{"compound": "SnGeSi2O8", "space_group": "C2/m", "method": "DFT-r2SCAN", "wavenumber of the lowest-lying optical phonon at the Brillouin zone centre (negative if imaginary) [cm-1]": 163.1, "average linear CTE at 300 K [ppm/°C]": 4.293, "Grüneisen parameter at 300 K": 1.188, "heat capacity at constant pressure (300 K) [J/(mol K)]": 192.8, "entropy at 298.15 K [J/(mol K)]": 141.5}
{"compound": "IrPd2Pt3", "space_group": "C2/m", "method": "DFT-r2SCAN", "formation energy relative to the convex hull [meV/atom]": 51, "cohesive energy [eV per atom]": 5.37, "N(EF) [per eV per atom]": 1.57, "γ_band [mJ/(mol K²)]": 22.14, "theoretical density [g/cc]": 18.36, "formation energy E_f calculated with spin–orbit coupling (SOC) [eV per atom]": 0.012}
{"compound": "WRu3Al2", "space_group": "P4/mmm", "method": "PBEsol+DMFT", "electronic specific heat coefficient Cel/T [mJ/(mol K²)]": 9.702}
{"compound": "Pd6CuSe2", "space_group": "Fmmm", "method": "DFT-r2SCAN", "formation energy relative to the convex hull [meV/atom]": 98, "cohesive energy [eV per atom]": 3.85, "N(EF) [per eV per atom]": 0.38, "γ_band [mJ/(mol K²)]": 8.01, "theoretical density [g/cc]": 10.37}
{"compound": "SrAl2Se4", "space_group": "Cccm", "method": "r2SCAN+rVV10", "molar heat capacity at constant volume at 50 K [J/(mol K)]": 58.1, "molar heat capacity at constant volume at 100 K [J/(mol K)]": 106.4, "molar heat capacity at constant volume at 200 K [J/(mol K)]": 146.3, "molar heat capacity at constant volume at 298 K [J/(mol K)]": 160.3, "molar heat capacity at constant volume at 600 K [J/(mol K)]": 170.8, "molar heat capacity at constant volume at 1000 K [J/(mol K)]": 172.9}
{"compound": "La2CuRhO6", "space_group": "P-1", "method": "r2SCAN+U", "formation energy relative to the convex hull [meV/atom]": 5, "N(EF) [per eV per atom]": 0.14, "γ_band [mJ/(mol K²)]": 3.3, "theoretical density [g/cc]": 7.21}
{"compound": "RbCuScSe3", "space_group": "P2_1/m", "method": "r2SCAN+rVV10", "formation energy relative to the convex hull [meV/atom]": 20, "cohesive energy [eV per atom]": 4.18, "N(EF) [per eV per atom]": 0.44, "γ_band [mJ/(mol K²)]": 6.18, "theoretical density [g/cc]": 4.61}
{"compound": "SrPd2As2", "space_group": "I4/mmm", "method": "DFT-r2SCAN", "formation energy relative to the convex hull [meV/atom]": 1, "cohesive energy [eV per atom]": 3.99, "N(EF) [per eV per atom]": 0.37, "γ_band [mJ/(mol K²)]": 4.35, "theoretical density [g/cc]": 7.52, "measured": "Sommerfeld coefficient = 6.45 mJ/(mol K²) (at low temperatures, from the normal-state heat capacity, on a single crystal)"}
{"compound": "LaSnO", "space_group": "P4/nmm", "method": "DFT-r2SCAN", "formation energy relative to the convex hull [meV/atom]": 0.0, "cohesive energy [eV per atom]": 5.70, "N(EF) [per eV per atom]": 0.21, "γ_band [mJ/(mol K²)]": 1.47, "theoretical density [g/cc]": 6.46, "formation energy E_f calculated with spin–orbit coupling (SOC) [eV per atom]": -2.361}
{"compound": "TaNSe", "space_group": "R-3m", "method": "r2SCAN+rVV10", "molar heat capacity at constant volume at 50 K [J/(mol K)]": 13.2, "molar heat capacity at constant volume at 100 K [J/(mol K)]": 33.0, "molar heat capacity at constant volume at 200 K [J/(mol K)]": 51.9, "molar heat capacity at constant volume at 298 K [J/(mol K)]": 61.2, "molar heat capacity at constant volume at 600 K [J/(mol K)]": 70.5, "molar heat capacity at constant volume at 1000 K [J/(mol K)]": 73.2}
{"compound": "Zr4MoN2", "space_group": "I4/mmm", "method": "r2SCAN, harmonic, at constant volume", "harmonic vibrational heat capacity at 298 K calculated with r2SCAN [J/(mol K)]": 151.2}
{"compound": "SbN2Te2", "space_group": "C2/m", "method": "r2SCAN+rVV10", "formation energy relative to the convex hull [meV/atom]": 75, "cohesive energy [eV per atom]": 3.49, "N(EF) [per eV per atom]": 0.37, "γ_band [mJ/(mol K²)]": 4.35, "theoretical density [g/cc]": 4.54, "formation energy E_f calculated with spin–orbit coupling (SOC) [eV per atom]": -0.007}
{"compound": "Ag2MnTeO6", "space_group": "R3", "method": "r2SCAN+U", "molar heat capacity at constant volume at 50 K [J/(mol K)]": 47, "molar heat capacity at constant volume at 100 K [J/(mol K)]": 90, "molar heat capacity at constant volume at 200 K [J/(mol K)]": 154, "molar heat capacity at constant volume at 298 K [J/(mol K)]": 192, "molar heat capacity at constant volume at 600 K [J/(mol K)]": 232, "molar heat capacity at constant volume at 1000 K [J/(mol K)]": 243}
{"compound": "WMo2Ni", "space_group": "R-3m", "method": "PBEsol+DMFT", "electronic specific heat coefficient Cel/T [mJ/(mol K²)]": 9.852}
{"compound": "Ba4In3", "space_group": "R-3m", "method": "DFT-r2SCAN", "formation energy relative to the convex hull [meV/atom]": 60, "cohesive energy [eV per atom]": 2.65, "N(EF) [per eV per atom]": 0.50, "γ_band [mJ/(mol K²)]": 8.19, "theoretical density [g/cc]": 4.81}
{"compound": "DyCuSn", "space_group": "P6_3mc", "method": "DFT-r2SCAN", "remark": "4f levels left out", "formation energy relative to the convex hull [meV/atom]": 0.0, "N(EF) [per eV per atom]": 0.12, "γ_band [mJ/(mol K²)]": 0.84, "theoretical density [g/cc]": 8.96, "formation energy E_f calculated with spin–orbit coupling (SOC) [eV per atom]": -0.681}
{"compound": "Sr2Pt2Ga", "space_group": "C2/c", "method": "DFT-r2SCAN", "formation energy relative to the convex hull [meV/atom]": 0.0, "cohesive energy [eV per atom]": 4.50, "N(EF) [per eV per atom]": 0.24, "γ_band [mJ/(mol K²)]": 2.85, "theoretical density [g/cc]": 8.98, "formation energy E_f calculated with spin–orbit coupling (SOC) [eV per atom]": -0.915}
{"compound": "Li2Mg3Au2Cd", "space_group": "P-4m2", "method": "DFT-r2SCAN", "formation energy relative to the convex hull [meV/atom]": 0.0, "cohesive energy [eV per atom]": 2.50, "N(EF) [per eV per atom]": 0.30, "γ_band [mJ/(mol K²)]": 5.60, "theoretical density [g/cc]": 7.04, "formation energy E_f calculated with spin–orbit coupling (SOC) [eV per atom]": -0.486}
{"compound": "ZrMoN2", "space_group": "P6_3/mmc", "method": "r2SCAN, harmonic, at constant volume", "harmonic vibrational heat capacity at 298 K calculated with r2SCAN [J/(mol K)]": 77.2}
{"compound": "double perovskite calcium magnesium tungstate (Ca2MgWO6)", "method": "DFT-r2SCAN", "molar heat capacity at constant volume at 50 K [J/(mol K)]": 23, "molar heat capacity at constant volume at 100 K [J/(mol K)]": 74, "molar heat capacity at constant volume at 200 K [J/(mol K)]": 151, "molar heat capacity at constant volume at 298 K [J/(mol K)]": 191, "molar heat capacity at constant volume at 600 K [J/(mol K)]": 231, "molar heat capacity at constant volume at 1000 K [J/(mol K)]": 242}
{"compound": "Cs4KLiFe2F12", "space_group": "R-3m", "method": "r2SCAN+U", "vib. entropy (50 K) [J/(mol K)]": 102, "vib. entropy (100 K) [J/(mol K)]": 252, "vib. entropy (200 K) [J/(mol K)]": 486, "vib. entropy (298 K) [J/(mol K)]": 656, "vib. entropy (600 K) [J/(mol K)]": 982, "vib. entropy (1000 K) [J/(mol K)]": 1232}
{"compound": "Pt3Cu2Au", "space_group": "Fddd", "method": "DFT-r2SCAN", "formation energy relative to the convex hull [meV/atom]": 37, "cohesive energy [eV per atom]": 4.81, "N(EF) [per eV per atom]": 0.43, "γ_band [mJ/(mol K²)]": 6.12, "theoretical density [g/cc]": 17.29, "formation energy E_f calculated with spin–orbit coupling (SOC) [eV per atom]": -0.099}
{"compound": "VSeTe", "space_group": "P3m1", "method": "PBEsol+DMFT", "electronic specific heat coefficient Cel/T [mJ/(mol K²)]": 19.023}
{"compound": "WAg2Ni2", "space_group": "C2/m", "system": "(001) in-plane biaxial strain of -1%", "method": "PBEsol+DMFT", "electronic specific heat coefficient Cel/T [mJ/(mol K²)]": 2.660}
{"compound": "Pt3Ge4", "space_group": "C2/m", "method": "DFT-r2SCAN", "formation energy relative to the convex hull [meV/atom]": 72, "cohesive energy [eV per atom]": 5.01, "N(EF) [per eV per atom]": 0.29, "γ_band [mJ/(mol K²)]": 4.83, "theoretical density [g/cc]": 11.82, "formation energy E_f calculated with spin–orbit coupling (SOC) [eV per atom]": -0.333}
{"compound": "La3Ni4Ge2Si2", "space_group": "Immm", "method": "DFT-r2SCAN", "formation energy relative to the convex hull [meV/atom]": 16, "cohesive energy [eV per atom]": 5.09, "N(EF) [per eV per atom]": 0.74, "γ_band [mJ/(mol K²)]": 19.2, "theoretical density [g/cc]": 6.83}
{"compound": "Co2AlSi2", "space_group": "P-3m1", "system": "(10-10) in-plane biaxial strain of -0.75%", "method": "PBEsol+DMFT", "electronic specific heat coefficient Cel/T [mJ/(mol K²)]": 3.860}
{"compound": "Sb4Te3Se3", "space_group": "Cm", "method": "r2SCAN+rVV10", "vib. entropy (50 K) [J/(mol K)]": 90, "vib. entropy (100 K) [J/(mol K)]": 213, "vib. entropy (200 K) [J/(mol K)]": 370, "vib. entropy (298 K) [J/(mol K)]": 466, "vib. entropy (600 K) [J/(mol K)]": 639, "vib. entropy (1000 K) [J/(mol K)]": 766}
{"compound": "Ni-doped Pt2In3 (Ni on 2/8 Pt sites)", "method": "DFT-r2SCAN", "volume change on formation from the elements [%]": -8.69, "formation energy relative to the pure elements [eV/atom]": -0.4970, "signed distance to the convex hull of competing phases (negative if stable) [eV/atom]": 0.0503}
{"compound": "LiZnPSe4", "space_group": "I-4", "method": "r2SCAN+rVV10", "molar heat capacity at constant volume at 50 K [J/(mol K)]": 56.0, "molar heat capacity at constant volume at 100 K [J/(mol K)]": 99.4, "molar heat capacity at constant volume at 200 K [J/(mol K)]": 142.1, "molar heat capacity at constant volume at 298 K [J/(mol K)]": 157.5, "molar heat capacity at constant volume at 600 K [J/(mol K)]": 170.1, "molar heat capacity at constant volume at 1000 K [J/(mol K)]": 172.9}
{"compound": "Zn4B6O13", "space_group": "I-43m", "method": "DFT-r2SCAN", "molar heat capacity at constant volume at 50 K [J/(mol K)]": 30, "molar heat capacity at constant volume at 100 K [J/(mol K)]": 101, "molar heat capacity at constant volume at 200 K [J/(mol K)]": 223, "molar heat capacity at constant volume at 298 K [J/(mol K)]": 317, "molar heat capacity at constant volume at 600 K [J/(mol K)]": 474, "molar heat capacity at constant volume at 1000 K [J/(mol K)]": 531}
{"compound": "Ta51Cu27N22 glass", "method": "DFT-r2SCAN", "remark": "a learned potential made the glass", "vibrational entropy (300 K) [k_B per atom]": 3.76, "zero-point energy per atom [meV/atom]": 42.1}